Simulation summary

tetragonal Ruddlesden–Popper Ca₃Mn₂O₇ | r²SCAN+U | highest mode slope: 6.7 cm-1/GPa | highest mode Gruneisen parameter: 1.58 | least Gruneisen parameter of modes from 50 cm-1: 0.8 | bulk modulus: 171 GPa
B-gadolinium oxide | r²SCAN | highest mode slope: 4.5 cm-1/GPa | highest mode Gruneisen parameter: 1.09 | least Gruneisen parameter of modes from 50 cm-1: -2.4 | bulk modulus: 142 GPa [experiment: bulk modulus = 147 GPa (powder, pressure-volume equation of state)]